FO₃ScSr₂ (P4/nmm) by DD-r2SCANH with spin-orbit coupling => theoretical electronic band gap 6.71 eV [observed: FO3ScSr2 (K2MgF4-type layered perovskite, I4/mmm): band gap 5.38 eV (powder, diffuse reflectance spectroscopy)]
Ti6IrPd (P-6m2) by PBE => theoretical electronic band gap 0.00 eV
Al₃AsNP (P3m1), (11-20) surface, 3.7 Å film by PBEsol => theoretical electronic band gap 1.69 eV
defect chalcopyrite Ga₂HgS₄ (I-4) by HSE06@PBE => theoretical electronic band gap 2.69 eV [observed: band gap 2.79 eV (300 K, data interpreted as indirect gap, unpolarized, optical measurements)]